Calculated properties

Task: estimate the DFT (PBEsol) result for Ba3SrO4 (Pm-3m).
Answer: K0 81 GPa

Task: estimate the r2SCAN, harmonic result for Na2Ag2Br3Cl (P4/mmm).
Answer: r2SCAN frequency of the lowest optical mode at Γ (negative values denote imaginary frequencies) 27 cm⁻¹, ω_max(Γ) (r2SCAN, no LO-TO splitting) 191 cm⁻¹, minimum r2SCAN phonon frequency at cell-doubling zone-boundary points (negative if imaginary) 17 cm⁻¹, largest imaginary phonon frequency (r2SCAN, given as negative, 0 if none) 0 cm⁻¹, highest lattice vibrational frequency from the r2SCAN meta-GGA 208 cm⁻¹ and ⟨ωph⟩ (r2SCAN) 100 cm⁻¹

Q: What does r2SCAN+rVV10 give for Cs5Nb2S4Cl9 (Immm)?
A: The theoretical density is 3.58 g/cm3, the energy relative to the most stable decomposition products is -5 meV/atom and the atomization energy per atom is 3.92 eV atom⁻¹.

Task: estimate the r2SCAN meta-GGA result for L12 ScAl3 (Pm-3m, no. 221).
Answer: theoretical band-gap energy 0.00 eV

Q: What does r2SCAN meta-GGA give for orthorhombic Os4Be2Si3 (Cmmm, no. 65)?
A: The theoretical density is 13.47 g/cm3, the atomization energy per atom is 6.34 eV atom⁻¹ and the density of states at the Fermi energy is 0.336 per eV per atom.

Q: What does BLYP give for A15 Mo3Ga (Pm-3n)?
A: The volume is 16.0 Å^3/atom.
In the lab, it shows a volume of 15.05 Å³/atom (45 K, diffraction).

Task: estimate the GW (G0W0 from PBE) result for trigonal InAl2As3 (P3m1, no. 156) (lattice fixed to that of GaAl2As3).
Answer: theoretical band-gap energy 1.46 eV

Q: What does TASK give for monoclinic Na3YCl6 (P21/c)?
A: The theoretical band-gap energy is 6.88 eV.

Task: estimate the r2SCAN+rVV10 result for monoclinic CaLu2Te4 (C2/m, no. 12).
Answer: volume 33.1 Å^3/atom

Task: estimate the r2SCAN meta-GGA result for Sr2Y2Cu5Si (R3m).
Answer: net spin moment 0.00 μB/atom

Q: What does SevenNet-0 (machine-learned potential) give for delta-Al3Ni2 (+2% strain applied along the [0001] axis)?
A: The strain energy Es is 2.949 meV/atom and the uniaxial stress (tension positive) is 3.272 GPa.

Task: estimate the r2SCAN meta-GGA result for orthorhombic GaO (Imm2, no. 44).
Answer: net spin moment 0.00 μB/atom

Q: What does rev-vdW-DF2 give for orthorhombic InBr (Cmcm, no. 63) (-1% strain applied along the [100] axis)?
A: The strain energy Es is 0.145 meV/atom and the uniaxial stress (tension positive) is -0.137 GPa.

Task: estimate the r2SCAN+rVV10 result for orthorhombic AgScOBr (Pmmn, no. 59).
Answer: energy width ΔE of the transparent range above the lowest plasmon resonance 2.06 eV, bandwidth of hyperbolic dispersion 1.73 eV, CIELAB chroma 33, CIELAB lightness 43, CIELAB a* 31 and b* (yellowness/blueness) 12

Task: estimate the DFT (PBE) result for rock-salt CsH (Fm-3m).
Answer: G_VRH 6.83 GPa, modulus of elasticity (Hill average) 16.39 GPa, elastic stiffness c11 20.87 GPa, elastic stiffness c12 3.17 GPa and elastic stiffness c44 5.74 GPa

Q: What does r2SCAN+U give for orthorhombic Cr2TiVO8 (Imm2, no. 44)?
A: The largest atom-resolved magnetic moment is 2.22 μ_B, the magnetization is 0.49 T and the min(E_non-FM) − EFM is 4.5 meV per magnetic atom.

Q: What does r2SCAN meta-GGA give for hexagonal Ta3Co3B2P (P-62m, no. 189)?
A: The largest atom-resolved magnetic moment is 0.88 μ_B, the magnetization is 0.00 T, the magnitude of the spin polarization at the Fermi level is 0.0 % and the min(E_non-FM) − EFM is -18 meV per magnetic atom.

Q: What does r2SCAN meta-GGA give for α-TiNBr (Pmmn, no. 59)?
A: The closest approach in energy of the next band to the lowest conduction band in the vicinity of the CBM is 1.27 eV, the smallest energy separation to the next band among states near the valence band maximum is 0.15 eV and the average in-plane hole effective mass (r2SCAN) is 0.25 m_e.

Task: estimate the r2SCAN+rVV10 result for triclinic S3O8 (P1, no. 1).
Answer: formation energy -1.10 eV atom⁻¹

Q: What does HSE06 hybrid DFT give for La3GaO6 (Cmc21)?
A: The electronic contribution to the dielectric constant is 3.78, the min ω_opt(Γ) is 66 cm⁻¹ and the highest zone-centre phonon wavenumber with the longitudinal-optical (LO) correction is 651 cm⁻¹.

Q: What does r2SCAN+U give for orthorhombic V5OF8 (Immm, no. 71)?
A: The theoretical density is 4.00 g/cm3 and the energy relative to the most stable decomposition products is 59 meV/atom.

Task: estimate the r2SCAN+rVV10 result for monoclinic RbCr3O8 (C2/m, no. 12).
Answer: shear modulus μ 23 GPa and E 57 GPa

Q: What does DFT (PBE) give for orthorhombic PdCl2 (Pmma, no. 51)?
A: The theoretical density is 2.72 g/cm3 and the atomization energy per atom is 2.72 eV atom⁻¹.
In experiments on PdCl2 (phase not stated), the cohesive energy is 2.83 eV per atom (heats of formation). In experiments on PdCl2 (rhombic, Pnnm), the density is 4 g/cm³.

Task: estimate the SCAN result for rhombohedral ordered PbTe0.5S0.5 (R-3m, no. 166) (lattice fixed to that of In2TeS).
Answer: theoretical smallest direct gap 0.310 eV